Computed values

Ca3AlTi2Si3O14F (space group P-1) | r2SCAN + spin-orbit coupling | r2SCAN-calculated gap including spin-orbit effects: 3.57 eV
triclinic C7H11NO8Sr (space group P-1) | r2SCAN + spin-orbit coupling | r2SCAN-calculated gap including spin-orbit effects: 3.92 eV
monoclinic Cs2Tl2CaCl6 (space group C2/m) | r2SCAN + spin-orbit coupling | r2SCAN-calculated gap including spin-orbit effects: 4.00 eV
monoclinic Ti(SO4)2·2H2O (space group P2_1/c) | r2SCAN + spin-orbit coupling | r2SCAN-calculated gap including spin-orbit effects: 2.84 eV
CaAgInF6 (space group P42nm) | r2SCAN + spin-orbit coupling | r2SCAN-calculated gap including spin-orbit effects: 2.44 eV
orthorhombic SrAg2SiS4 (space group I222) | r2SCAN + spin-orbit coupling | r2SCAN-calculated gap including spin-orbit effects: 1.15 eV; vs experimental value: SrAg2SiS4 (tetragonal, I-42m): band gap = 2.08 eV
rhombohedral NbHS2 (space group R3m) | r2SCAN + spin-orbit coupling | r2SCAN-calculated gap including spin-orbit effects: 1.88 eV
rhombohedral C12H28Br12Cu6N4Pb (space group R-3) | r2SCAN + spin-orbit coupling | r2SCAN-calculated gap including spin-orbit effects: 2.17 eV
triclinic K2SrAsS4 (space group P1) | r2SCAN + spin-orbit coupling | r2SCAN-calculated gap including spin-orbit effects: 1.96 eV
BaLa2ZnS5 (space group I4/mcm) | r2SCAN + spin-orbit coupling | r2SCAN-calculated gap including spin-orbit effects: 1.85 eV
monoclinic BiInTe3 (space group P2_1/m) | r2SCAN + spin-orbit coupling | r2SCAN-calculated gap including spin-orbit effects: 0.12 eV
tetragonal Li6TeS2 (space group I4/mmm) | r2SCAN + spin-orbit coupling | r2SCAN-calculated gap including spin-orbit effects: 2.75 eV
rhombohedral TlLaTeSe (space group R3m) | r2SCAN + spin-orbit coupling | r2SCAN-calculated gap including spin-orbit effects: 1.49 eV
FrVTeO6 (space group Imma) | r2SCAN + spin-orbit coupling | r2SCAN-calculated gap including spin-orbit effects: 1.94 eV
orthorhombic HgScF5 (space group Immm) | r2SCAN + spin-orbit coupling | r2SCAN-calculated gap including spin-orbit effects: 3.38 eV
monoclinic Na2Ca3HfO6 (space group C2/m) | r2SCAN + spin-orbit coupling | r2SCAN-calculated gap including spin-orbit effects: 4.55 eV
rhombohedral C6H12PN3 (space group R3m) | r2SCAN + spin-orbit coupling | r2SCAN-calculated gap including spin-orbit effects: 4.13 eV
RbTl4Cl5 (space group Immm) | r2SCAN + spin-orbit coupling | r2SCAN-calculated gap including spin-orbit effects: 2.76 eV
KTlZnF6 (space group P-31c) | r2SCAN + spin-orbit coupling | r2SCAN-calculated gap including spin-orbit effects: 3.49 eV
RbKBr2 (space group R-3m) | r2SCAN + spin-orbit coupling | r2SCAN-calculated gap including spin-orbit effects: 4.89 eV
cubic magnesium germanide | r2SCAN + spin-orbit coupling | r2SCAN-calculated gap including spin-orbit effects: 0.37 eV; vs experimental value: band gap = 0.54 eV (polycrystal)
tetragonal HgGaAlS4 (space group I-4) | r2SCAN + spin-orbit coupling | r2SCAN-calculated gap including spin-orbit effects: 2.38 eV
rhombohedral Ra2AcBiO6 (space group R-3) | r2SCAN + spin-orbit coupling | r2SCAN-calculated gap including spin-orbit effects: 2.37 eV
monoclinic InSbS (space group C2/m) | r2SCAN + spin-orbit coupling | r2SCAN-calculated gap including spin-orbit effects: 1.11 eV
NaBeSb (space group P63/mmc) | r2SCAN + spin-orbit coupling | r2SCAN-calculated gap including spin-orbit effects: 1.02 eV
trigonal LaScMoO6 (space group P312) | r2SCAN + spin-orbit coupling | r2SCAN-calculated gap including spin-orbit effects: 2.94 eV
monoclinic Ge2OF5 (space group C2/m) | r2SCAN + spin-orbit coupling | r2SCAN-calculated gap including spin-orbit effects: 4.24 eV
monoclinic CsI4 (space group P2_1/c) | r2SCAN + spin-orbit coupling | r2SCAN-calculated gap including spin-orbit effects: 1.72 eV
C22H34Cu2I2O4S4 (space group C2/m) | r2SCAN + spin-orbit coupling | r2SCAN-calculated gap including spin-orbit effects: 2.49 eV
CsScSnI6 (space group P312) | r2SCAN + spin-orbit coupling | r2SCAN-calculated gap including spin-orbit effects: 2.12 eV
monoclinic lutetium tungstate (space group C2/c) | r2SCAN + spin-orbit coupling | r2SCAN-calculated gap including spin-orbit effects: 4.12 eV
C13H12N2O5 (space group P-1) | r2SCAN + spin-orbit coupling | r2SCAN-calculated gap including spin-orbit effects: 1.58 eV